| Compound | Symmetry | System | experiment | Theory | Remark | Result |
|---|---|---|---|---|---|---|
| HfRhBi | F-43m | 3d5/2 core orbital of rhodium | - | HSE | - | VBM-referenced binding energy (BE) 305.42 eV |
| ScZr2TiBi2 | I4mm | - | - | r²SCAN | - | average spin moment per Ti atom including induced moments 1.94 Bohr magnetons |
| monoclinic GeO2 | - | - | GeO2 (amorphous): density 3.63 g/cm³ (290 K); GeO2 (rutile, P42/mnm): band gap 4.68 eV (10 K, optical absorption) | HSE | - | calculated minimum direct band gap 4.15 eV; density 6.33 g/cm3; E_hull (compound itself excluded from the hull) 31 meV/atom |
| NbRuCo2 | Amm2 | - | - | PET-OMat-S (machine-learned potential) | - | G_Hill 95.43 GPa; modulus of elasticity (Hill average) 250.6 GPa; Poisson's ratio νH in the Hill approximation 0.313; longitudinal acoustic velocity (polycrystalline average) 5.956 km s⁻¹; shear sound speed (polycrystalline) 3.109 km s⁻¹; elastic Debye temperature θD 439.1 K |
| Zn2GeSiN4 | I-4 | Al atom occupying a Si lattice site | - | r²SCAN with HSE06 band edges | - | number of unpaired spins in charge state +1 0.00; number of unpaired spins in charge state 0 1; number of unpaired spins in charge state -1 0.00 |
| CsAgPuS3 | Cmcm | - | - | r²SCAN+rVV10 | - | principal EFG component Vzz at the Cs site 7.37 ×10²¹ V/m²; EFG asymmetry parameter η at the Cs site 0.11; absolute value of the nuclear quadrupole coupling constant of cesium 0.611 MHz; position of the highest-frequency peak in the cesium NQR spectrum 0.131 MHz; principal EFG component Vzz at the Ag site -4.30 ×10²¹ V/m²; EFG asymmetry parameter η at the Ag site 0.29 |
| Ba2GaBiO | P21/m | - | - | r²SCAN+rVV10 | - | lattice vibrational free energy at 50 K 24 meV/atom; lattice vibrational free energy at 100 K 17 meV/atom; lattice vibrational free energy at 200 K -10 meV/atom; lattice vibrational free energy at 298 K -48 meV/atom; lattice vibrational free energy at 600 K -209 meV/atom; lattice vibrational free energy at 1000 K -482 meV/atom |
| Bi3SbS6 | P21/m | Bi_Sb + Sb_Bi antisite pair, charge: 0 | - | r²SCAN+rVV10 | - | ΔE for site exchange of a nearby atom pair -0.17 eV |
| Ba2AgAu6Si | R-3m | - | - | r²SCAN | - | L* value 76; a* coordinate in CIELAB color space 3; CIELAB b* -3; CIELAB chroma C* 4 |
| TeSe | P1 | - | - | r²SCAN | doubtful: it relaxed to a cell whose proportions differ from the given one's by over 8% | elastic Debye temperature θD 139.9 K |
| Pt3Cu8 | C2/m | neutral interstitial C, 33 atoms per supercell | - | HSE | doubtful: the k-mesh, or the interpolation on it, may be too coarse | D(E) averaged from about 0.4 eV below to about 0.4 eV above EF 0.257 states/eV per atom |
| Ga3AlPAs3 | Pmm2 | under uniaxial strain of -1.5% in the [010] direction | - | DFT-LDA | - | calculated bandgap 0.9 eV |
| TbSb3Te6 | P21/m | interstitial H | - | the study of a defect (r²SCAN+rVV10, against HSE06's band edges) | - | defect formation energy (DFE) with EF at the center of the band gap, under defect-favoring growth conditions 1.71 eV; formation energy of interstitial H⁺ with the Fermi level at the valence band maximum 1.42 eV |
| Bi2O2(C4O4) | C2/m | - | - | r²SCAN+rVV10 | - | average on-site force constant of Bi 221 N/m; average on-site force constant of C 770 N/m; average on-site force constant of O 319 N/m |
| TiCoRhGe | F-43m | - | - | r²SCAN | - | bare plasma frequency ωpl 0.95 eV; rms Fermi velocity ⟨v_F²⟩^(1/2) 1.85 ×10⁵ m/s; figure of merit ρ0λ 109 ×10⁻¹⁶ Ω m²; transport spin polarization Pt 100 % |
| melt-quenched amorphous Ge38S38Te24 | - | - | - | r²SCAN+rVV10 | a learned potential made the glass | mean Born effective charge of germanium 2.35 e; mean Born effective charge of sulfur -1.80 e; mean Born effective charge of tellurium -0.84 e |
| sinoite (Si2ON2) | - | Fe atom occupying a Si lattice site | - | r²SCAN with HSE06 band edges | - | number of unpaired spins in charge state +1 1; number of unpaired spins in charge state 0 4; number of unpaired spins in charge state -1 5; number of unpaired spins in charge state -2 4 |
| Nb9Ni4Ge | I4/mcm | - | - | r²SCAN | - | L* value 83; a* coordinate in CIELAB color space 1; CIELAB b* 2; CIELAB chroma C* 2 |
| LiCrN2(112) | I-42d | - | - | r²SCAN | - | surface energy γ 1.2 J m-2 |
| Cu2CdSiS2Se2 | Fmm2 | external pressure of 1 GPa | - | r²SCAN | - | cell volume per atom 20 Å³ per atom |
| B20 PtAl | P213 | under uniaxial strain of +3.6% in the [111] direction | - | HISS | - | lowest optical phonon frequency at Γ (imaginary shown as negative) 93.05 cm^-1 |
| Sr2CuO2I2 | I4/mmm | - | - | r²SCAN+rVV10 | - | B/G 1.48; longitudinal sound velocity 3.58 km s⁻¹; transverse acoustic velocity 2.14 km s⁻¹; average speed of sound 2.37 km s⁻¹; Debye characteristic temperature 248 K; minimum lattice thermal conductivity κ_min 0.54 W m⁻¹ K⁻¹ |
| MnFe4Ga(10-10) | P-3m1 | - | - | r²SCAN | - | surface energy γ 2.1 J m-2 |
| wurtzite AlP | P63mc | negative charge carriers (e⁻) | - | HSE06 + spin-orbit coupling | - | peak relaxation-time-normalized power factor at 300 K 31 ×10¹⁰ W/(m K² s); peak relaxation-time-normalized power factor at 600 K 87 ×10¹⁰ W/(m K² s); peak relaxation-time-normalized power factor at 900 K 150 ×10¹⁰ W/(m K² s) |